Simulation summary

| formula | space group | system | method | result | experiment |
|---|---|---|---|---|---|
| CaYCuSeS2 | Cmcm | - | r²SCAN + spin-orbit coupling | intrinsic electrical conductivity in the a direction divided by the relaxation time at 900 K 0.0024 ×10¹⁸ per Ω m s; b-axis electrical conductivity per relaxation time σ/τ of the undoped material at 900 K 0.00041 ×10¹⁸ per Ω m s; intrinsic σ/τ along c at 900 K 0.0010 ×10¹⁸ per Ω m s | - |
| Rb2Pt3NpS6 | Fmmm | - | r²SCAN+rVV10 | formation enthalpy -1.15 eV/atom | - |
| polar orthorhombic HfO2 | - | Pd interstitial migration, neutral charge state | HSE06 | migration barrier E_m in the [0 0 1] direction 0.93 eV | - |
| SnPt2S2Se4 | C2/m | neutral Pt_{S}, 27-atom cell | r²SCAN+rVV10 | calculated largest E_g near the Fermi energy 0.916 eV; calculated energy of the lowest unoccupied state relative to the highest occupied state 0.916 eV | - |
| Ca3GaSi3 | Imm2 | - | r²SCAN | volume per atom 22.9 Å³ per atom | - |
| Sr2Rh3AgBi4 | P-4m2 | - | r²SCAN+rVV10 | λ at the reflectance dip 450 nm; reflectivity at the dip 28 % | - |
| PbGe2Te3 | Cm | +1% biaxial strain in the (001) plane | PBEsol | lowest zone-center optical phonon frequency (negative if imaginary) 38.52 cm-1 | - |
| NaBiMoO4(SO4) | I-4 | - | r²SCAN + spin-orbit coupling | hole-band spin splitting 0.00 meV; spin splitting Δ_CB 450 meV | - |
| (001)-oriented Sr3Se2S surface | Immm | top layer Se, then Sr | r²SCAN+rVV10 | outward shift δz of outer Se atoms with respect to mid-slab 0.00 Å | - |
| Rb2Au2UTe4 | C2/m | - | r²SCAN+rVV10 | magnitude of the U spin magnetic moment with spin-orbit coupling 2.12 μ_B | - |
| GdCo2CmO6 | Pmc21 | - | r²SCAN+U | theoretical density 9.56 g/cm³; total magnetic moment 0.00 μB per formula unit; formation enthalpy with spin-orbit coupling -2.467 eV/atom | - |
| CO2 phase I | - | at 2 GPa | LDA | volume per atom 11.0 Å³ per atom | CO2 (Pa-3) at ambient pressure: volume = 14.82 Å³/atom (150 K, diffraction) |
| In2Al2N3P | Cm | - | PET-MAD-S 1.6 (machine-learned potential) | volume per atom 15.0 Å³ per atom | - |
| V12Rh3Pt | Pmmm | - | r²SCAN | average Bader charge of V 0.70 e; average Bader charge of Rh -2.02 e; average Bader charge of Pt -2.33 e | - |
| MnO(SeO4) | C2/c | at 300 K | r²SCAN+U | median free path of the heat carriers 31 nm; κ-weighted median phonon speed 3.4 km/s; thermal-conductivity-weighted median phonon lifetime 8.2 ps | - |
| In4Se3(100)/Ga2Te5(101) heterojunction | - | - | r²SCAN+rVV10 with HSE06 band edges | VBO (In4Se3 − Ga2Te5) 0.18 eV; CBO (In4Se3 − Ga2Te5) -0.69 eV | - |
| AuGaSTe | Cc | - | r²SCAN | volume per atom 26.3 Å³ per atom | - |
| MgCu6Si2 | P4/mmm | - | r²SCAN | absorptive part of the interband relative permittivity at 3 eV 12; absorptive part of the interband relative permittivity at 5 eV 6.1 | - |
| W2MoAl | Ama2 | - | r²SCAN | DOS(E_F) (with SOC) 0.42 per eV per atom | - |
| MgBeGeSiAs4 | I-4 | - | r²SCAN | calculated bandgap 1.14 eV | - |
| Ba3GeO4 | Pmn21 | holes | r²SCAN + spin-orbit coupling | Seebeck coefficient S at T = 900 K and doping concentration 1e+18 cm⁻³ 747 μV/K; Seebeck coefficient S at T = 900 K and doping concentration 1e+19 cm⁻³ 549 μV/K; Seebeck coefficient S at T = 900 K and doping concentration 1e+20 cm⁻³ 353 μV/K; Seebeck coefficient S at T = 900 K and doping concentration 1e+21 cm⁻³ 174 μV/K | - |
| Ba3ZrNb2O9 | P-3m1 | - | r²SCAN | rms displacement of O along c at 298 K 0.081 Å; rms displacement of O perpendicular to c at 298 K 0.081 Å | - |
| Ru2As3P | Pm | - | HSE06 | calculated lowest direct bandgap 1.53 eV; calculated fundamental gap including spin–orbit effects 0.84 eV | - |
| Sc13Ag2 | P-1 | - | r²SCAN | average Bader charge of Sc 0.47 e; average Bader charge of Ag -2.54 e | - |
| Ge2TeS2 | Cc | - | PBEsol | Debye temperature from elastic constants 117.8 K | - |
| HfPd4Au4 | I4/mmm | - | r²SCAN | d_NN(Hf–Pd) 2.78 Å; d_NN(Pd–Au) 2.82 Å | - |
| Zr6CoBi2 | P-62m | - | r²SCAN | formation enthalpy -0.40 eV/atom | - |
| Ba2In2O5 | C2/m | - | r²SCAN shifted to the HSE06 gap | direct absorption edge (α = 1 μm⁻¹) 3.36 eV; calculated E_onset − E_g 0.19 eV; direct absorption edge (α = 10 μm⁻¹) 4.26 eV; direct absorption coefficient at 589 nm 0.00 per μm; maximum theoretical PV efficiency for a 0.5-micrometer-thick absorber (direct absorption only) 1.8 % | - |
| In4SnSe8 | R3m | - | HSEsol | calculated bandgap 0.45 eV | - |
| NaCa2ScTe4 | P2/m | - | HSE06 | calculated bandgap 1.20 eV | - |
| C12Cl8N4S2 | C2/m | - | r²SCAN+D3(BJ) | calculated E_g^dir 0.203 eV | - |
| La2PdAl2 | C2/m | - | r²SCAN | unscreened intraband plasma energy 2.61 eV; minimum unscreened plasma energy over polarizations 2.18 eV; lowest-energy plasmon 12.23 eV; −ε_1/ε_2 at 633 nm 0.13; fraction of incident sunlight absorbed by an opaque specimen 39 %; light transmittance τ_v of a 10 nm layer 23 % | - |